Simulation summary

Mg2 Mn1 O6 W1 [P21/c, monoclinic]
functional: HSE06 hybrid DFT
maximum absolute local magnetic moment on Mn (atomic-sphere integration): 4.08 μ_B

Cl1 K1 Mo1 O5 P1 [P4/nmm, tetragonal]
functional: HSE06 hybrid DFT
maximum absolute local magnetic moment on Mo (atomic-sphere integration): 0.41 μ_B
measured: Cl1 K1 Mo1 O5 P1 (C2/m): ordered moment = 0.54 μB (for Mo, 1.5 K, neutron powder diffraction)

Cs2 Rh1 Se2 [Immm, orthorhombic]
functional: HSE06 hybrid DFT
maximum absolute local magnetic moment on Rh (atomic-sphere integration): 0.73 μ_B

Br4 In1 V1 [C2/m, monoclinic]
functional: HSE06 hybrid DFT
maximum absolute local magnetic moment on V (atomic-sphere integration): 2.51 μ_B
maximum absolute local magnetic moment on In (atomic-sphere integration): 0.29 μ_B
maximum absolute local magnetic moment on Br (atomic-sphere integration): 0.13 μ_B

Fr1 O4 Rb1 [C2/m, monoclinic]
functional: HSE06 hybrid DFT
maximum absolute local magnetic moment on O (atomic-sphere integration): 0.32 μ_B

Co1 O5 Pa1 Sr1 [C2/c, monoclinic]
functional: HSE06 hybrid DFT
maximum absolute local magnetic moment on Co (atomic-sphere integration): 2.93 μ_B
maximum absolute local magnetic moment on O (atomic-sphere integration): 0.17 μ_B

Br5 Cs1 K2 Mn1 [I4/mcm, tetragonal]
functional: HSE06 hybrid DFT
maximum absolute local magnetic moment on Mn (atomic-sphere integration): 4.40 μ_B

SrLaFeSnO6 [Pc]
functional: HSE06 hybrid DFT
maximum absolute local magnetic moment on Fe (atomic-sphere integration): 4.05 μ_B

Fe4 La2 O11 Ra2 [Cmmm, orthorhombic]
functional: HSE06 hybrid DFT
maximum absolute local magnetic moment on Fe (atomic-sphere integration): 3.90 μ_B

Co1 Fe1 O6 Sr2 [Cmmm, orthorhombic]
functional: HSE06 hybrid DFT
maximum absolute local magnetic moment on Fe (atomic-sphere integration): 3.32 μ_B
maximum absolute local magnetic moment on Co (atomic-sphere integration): 2.65 μ_B
maximum absolute local magnetic moment on O (atomic-sphere integration): 0.15 μ_B

Ag1 F6 In1 Rb1 [C2, monoclinic]
functional: HSE06 hybrid DFT
maximum absolute local magnetic moment on Ag (atomic-sphere integration): 0.64 μ_B

Cu3 O6 V1 [Cmc21, orthorhombic]
functional: HSE06 hybrid DFT
maximum absolute local magnetic moment on Cu (atomic-sphere integration): 0.75 μ_B